At the r2SCAN+rVV10 and r2SCAN level, MgCd<sub>4</sub>Se<sub>5</sub> (No. 82) (remark: signs depend on the cell's orientation) shows a piezoelectric strain coefficient (d14) of 8.2 pC/N, a piezoelectric strain coefficient (d15) of 6.0 pC/N, a piezoelectric strain coefficient (d31) of 3.0 pC/N and a piezoelectric strain coefficient (d36) of 8.3 pC/N.

According to r2SCAN, LaTaNbRu<sub>2</sub> (No. 119) has a shear modulus of 32.1 GPa, a Young's modulus of 89.5 GPa, a Poisson ratio of 0.39, a density of 9.79 g/cm³, a hydrostatic bulk modulus of 139 GPa and a universal anisotropy index of 1.1.

At the r2SCAN shifted to the HSE06 gap level, pyrochlore ytterbium stannate shows an onset of direct absorption at 10 per μm of 4.67 eV, a direct absorption at 589 nm of 0.00 per μm and an efficiency of an ideal solar cell 0.5 μm thick by direct absorption of 0.0 %.

According to PBEsol, Zn<sub>2</sub>SbTi<sub>3</sub>O<sub>8</sub> (No. 166) has a lowest optical phonon at the zone centre (negative if imaginary) of 52.94 cm⁻¹.

At the r2SCAN+rVV10 level, ZrHTeCl (R3m) shows an energy above hull of 0.0 meV/atom, a cohesive energy of 4.33 eV/atom, a density of 5.27 g/cm³ and a formation energy with spin-orbit coupling of -1.299 eV/atom.

According to r2SCAN, La<sub>2</sub>Mg (No. 139) has a log moment slope with log volume of 1.15 and a hydrostatic bulk modulus of 29.5 GPa.

At the HSEsol level, CaTa<sub>2</sub>O<sub>6</sub> (calcium metatantalate) (No. 123) shows a calculated smallest direct gap of 4.112 eV.

According to r2SCAN, the HfGe/Ge(001) contact has an interface energy of 1.41 J/m².

At the r2SCAN+rVV10 level, LaYO<sub>3</sub>(100) covered by monoclinic Al<sub>2</sub>O<sub>3</sub>(100) shows a work of separation of 1.28 J/m², a shortest distance across of 1.85 Å and an interface dipole of 0.936 eV.

According to TM, Pd<sub>2</sub>Ni<sub>2</sub>Zn<sub>3</sub> (No. 166) (remark: doubtful: it includes the strain energy of another functional's geometry) has a formation energy of -0.32 eV/atom.

According to r2SCAN, LaCdPO (No. 166) has a nearest neighbours (La–O) of 2.34 Å and a nearest neighbours (Cd–P) of 2.57 Å.

At the r2SCAN+rVV10 level, Hg3Cd8NbSe12 (P1) shows a volume of 28.8 Å³/atom.

According to r2SCAN, Mg<sub>2</sub>Zn<sub>3</sub>CdS<sub>2</sub>Se<sub>4</sub> (No. 1) has a hole mass (harmonic mean over directions) of 0.468 m_e, a highest zone-centre vibration of the computed cell of 349.9 cm⁻¹ and an energy of mixing from MgCd2SSe2 and MgZn2SSe2 in the Cmc21 structure of 4.003 meV/atom.

At the r2SCAN level, MgVPt6 (P4/mmm) shows a calculated band gap of 0.00 eV.

According to r2SCAN + spin-orbit coupling, FePSe (No. 14) (remark: The undoped crystal's own electrons and holes change the coefficient by 10 μV/K or more up to 10¹⁸ per cm³ at 300 K, up to 10²⁰ at 600 K and up to 10²⁰ at 900 K, and the second set's often at heavier doping and lower temperature too. Those values, of which some even have their sign reversed, hang on the gap, and on giving electrons and holes the same relaxation time. r2SCAN usually makes a gap too narrow. HSE06 gives these bands a gap of 0.94 eV) has a undoped Seebeck coefficient with scattering by density of states (300 K) of 224 μV/K, a undoped Seebeck coefficient with scattering by density of states (600 K) of 77 μV/K and a undoped Seebeck coefficient with scattering by density of states (900 K) of 9 μV/K.

At the BEEF-vdW level, Pd<sub>2</sub>AgAu (No. 10) shows a calculated band gap of 0.00 eV.

Experiment gives GdRh2 (Fd-3m) a formation enthalpy of -196 kJ/mol (by direct synthesis calorimetry). At the vdW-DF-cx level, GdRh2 (Fd-3m) shows a formation energy of -0.72 eV/atom.

At the optB88-vdW+U level, a neutral O interstitial in KCrS2 (R3m) (28-atom cell) shows a net spin moment of the cell of 21 μB and a largest spin moment on one atom of 3.152 μB.

According to r2SCAN+rVV10, a-Zn<sub>0.42</sub>Sn<sub>0.31</sub>Zr<sub>0.22</sub>In<sub>0.05</sub>O<sub>1.555</sub> (remark: a learned potential made the glass) has a density of 6.10 g/cm³.

At the r2SCAN level, a single manganese impurity atom in Y<sub>3</sub>Ag<sub>2</sub>Al<sub>7</sub> (No. 166) (remark: it replaces Ag; with a chemical potential of -0.32 eV for the replaced atom) shows a heat of solution from its element of 0.01 eV.

According to LDA, MnSb4Se7 (C2/m) (spins up-up-down) has a largest spin moment on one atom of 4.276 μB.

According to r2SCAN with HSE06 band edges, a Sb<sub>Se</sub> center in enargite-type copper selenophosphate (site 4b at 0.24 0.66 0.62, in the growth that favours it most) has a formation energy with Fermi level at valence band top (charge 0) of 1.99 eV and a formation energy with Fermi level at valence band top (charge -1) of 2.17 eV.

At the r2SCAN level, K2MgRuH6 (P-3m1) (at 300 K) shows a cubic forces at classical thermal displacements percent of harmonic of 20.

At the r2SCAN level, LaFeNi<sub>4</sub> (No. 187) shows a unscreened plasma energy of free electrons of 3.73 eV, a least unscreened plasma energy over polarisations of 3.47 eV, a lowest plasmon of 12.04 eV, a plasmonic quality −ε1/ε2 at 633 nm of 0.28, a sunlight absorbed by an opaque piece of 37 % and a daylight through a 10 nm film of 20 %.